Simulation summary

phonons at Γ and the response to a field (r2SCAN+rVV10) gives LiNbCl₆ (lithium niobium chloride) in R-3 (temperature: 300, bands: hse06, carriers: holes, doping: 19) an ε_s (AMSET input) of 14.9 and an effective polar optical phonon energy of 36 meV.

DFT-PBEsol predicts that SnSi₇ (tin silicide) in Pm (biaxial ε_∥ = +1%, (001) plane) has a longest Si–X distance (X = first-shell neighbor) of 2.585 Å and a strain perpendicular to the (001) plane of -0.579 %.

DFT-r2SCAN predicts that LaRhPb intermetallic in P-62m has a density of 10.34 g/cm3, an E_hull (compound itself excluded from the hull) of -41 meV/atom, an atomization energy per atom of 4.82 eV/atom and a DOS(E_F) of 0.94 per eV per atom.

DFT-PBEsol predicts that HfTaNb2N4 in P4mm has a volume per atom of 10.7 Å³ per atom.

r2SCAN with independent particles and HSE06's gap, where absorption reaches 1 per μm gives K₃NbS₄ (potassium niobium sulfide) in I-43m an E(α = 1 μm⁻¹) of 3.12 eV.

r2SCAN+rVV10, averaged at 300 K gives tetragonal BiOI in P4/nmm an average hole effective mass of 0.75 m₀.

revPBE+D3(BJ) gives a 2D form of In₂SeS in P-3m1 (thickness 1 layer) a cleavage energy of 0.46 J/m^2.

r2SCAN+rVV10 gives TlHgF3 in Pnma a heat of formation of -1.75 eV/atom.

DFT-HSE06 predicts that NaMn₂F₅ (sodium manganese fluoride) in Cmcm has a HSE06 band gap reduction on ferromagnetic spin alignment of 0.66 eV and a HSE06 band gap E_g for ferromagnetic ordering of 4.08 eV.

r2SCAN+rVV10 gives TiTa₂Mo intermetallic in Fm-3m a density of 12.44 g/cm3, an atomization energy per atom of 6.94 eV/atom and a DOS(E_F) of 1.083 per eV per atom.

DFT-r2SCAN predicts that cubic Mg₂Sn (remark: doubtful: the gap is so narrow that the bands may be crossed or inverted) has a theoretical band gap E_g of 0.12 eV. When it is measured, the band gap is 0.21 eV (antifluorite, 298 K).

DFT-r2SCAN gives NaTiO(PO4) in Cc a density of 3.35 g/cm3, an E_hull (compound itself excluded from the hull) of -16 meV/atom and an atomization energy per atom of 5.73 eV/atom.

DFT-r2SCAN predicts that Ba3Co(CN)3 in R-3c has a magnetic moment per atom of 0.00 Bohr magnetons per atom.

DFT-r2SCAN gives NdMnGe₃ (neodymium manganese germanide) in Cm a density of 7.10 g/cm3, an E_hull (compound itself excluded from the hull) of 152 meV/atom and a DOS(E_F) of 0.44 per eV per atom.

DFT-r2SCAN gives Li₂Lu₂FeO₅ (lithium lutetium iron oxide) in P2₁/m a density of 7.45 g/cm3, an E_hull (compound itself excluded from the hull) of 99 meV/atom and an atomization energy per atom of 5.82 eV/atom.

DFT-r2SCAN predicts that NaCl-type ScH has a maximum magnetic moment on an individual atom of 0.08 μ_B, a μ_0M of 0.11 T and an absolute DOS spin polarization at E_F of 17 %.

diffusion Monte Carlo on cohesion (with LDA's fixed nodes) predicts that RbClF₂ in P4/mmm has an E_coh (DMC) of 2.66 eV/atom.

MACE-MPA-0+D3(BJ) (machine-learned potential) predicts that a sheet of In6TeSe2S3 in Cm (2 layers) has a cleavage energy of 0.28 J/m^2.

DFT-r2SCAN gives WPN₃ in P-62m (remark: the magnetic order is undecided) a magnetic moment per atom of 0.12 Bohr magnetons per atom.

DFT-PBEsol gives YTiSn intermetallic in P4/nmm a Hill shear modulus of 37.28 GPa, a VRH Young's modulus of 97.35 GPa, an elastic stiffness constant C11 of 110.9 GPa, an elastic stiffness constant C12 of 84.73 GPa, an elastic stiffness constant C13 of 50.20 GPa and an elastic stiffness constant C33 of 160.0 GPa.

r2SCAN+rVV10 gives Bi3Te2S in P-3m1 a density of 7.83 g/cm3, an E_hull (compound itself excluded from the hull) of 52 meV/atom, an atomization energy per atom of 2.85 eV/atom and a DOS(E_F) of 0.03 per eV per atom. As measured, it has a density of 8.13 g/cm³ (sulphotsumoite, calculated from cell, X-ray).

DFT-r2SCAN predicts that Ir₅PtBe₃ intermetallic in I4mm has a theoretical band gap E_g of 0.00 eV.

DFT-PBE gives CsCl-type RhAl a heat of formation of -1.08 eV/atom. Experiment gives it a formation enthalpy of -212.7 kJ/mol (powder, direct synthesis calorimetry).

DFT-r2SCAN predicts that MoReOs₂ intermetallic in Cmcm has a density of 18.90 g/cm3, an E_hull (compound itself excluded from the hull) of 58 meV/atom, an atomization energy per atom of 7.37 eV/atom and a DOS(E_F) of 0.78 per eV per atom.

DFT-PBEsol gives ZrN (zirconium nitride) in Fm-3m (in the unit cell of ZrC) an intrinsic resistivity at 300 K of 16.3 micro-ohm cm. Experiment gives unstrained ZrN (fcc, Fm-3m) a resistivity of 21 μΩ cm.

DFT-r2SCAN gives LuRh₂Ge₂ (lutetium rhodium germanide) in I4/mmm a heat of formation of -0.88 eV/atom.

r2SCAN+U predicts that cubic spinel Cd₂GeO₄ has a theoretical band gap E_g of 1.29 eV. In experiments on Cd2GeO4 (Pnma), the band gap is 3.15 eV (powder, photoelectrolysis spectra).

r2SCAN+rVV10 gives Rb2ThBr6 in Fm-3m a heat of formation of -2.01 eV/atom.

DFT-r2SCAN predicts that Sr(NH₂)₂ in I4₁/amd has a heat of formation of -0.64 eV/atom. Measurements on it find a formation enthalpy of -83.2 kcal/mol, or -0.515 eV/atom (298 K).

r2SCAN+rVV10 gives NaBiNi₂O₆ (sodium bismuth nickel oxide) in P312 a maximum magnetic moment on an individual atom of 1.56 μ_B, a μ_0M of 0.00 T and an E(lowest non-FM order) − E(FM) of -4 meV per magnetic atom.

rVV10 gives SnPtSe₄ (tin platinum selenide) in P-3m1 (biaxial ε_∥ = -1.5%, (0001) plane) a theoretical band gap E_g of 0.00 eV.

DFT-r2SCAN gives ScCo₃B₂ (scandium cobalt boride) in P6/mmm (without spin polarization) a density of 6.72 g/cm3, an atomization energy per atom of 5.55 eV/atom and a DOS(E_F) of 0.513 per eV per atom.